| Element | Atomic electron affinity (eV) |
|---|---|
| H | 0.75 |
| He | unbound |
| Li | 0.62 |
| Be | unbound |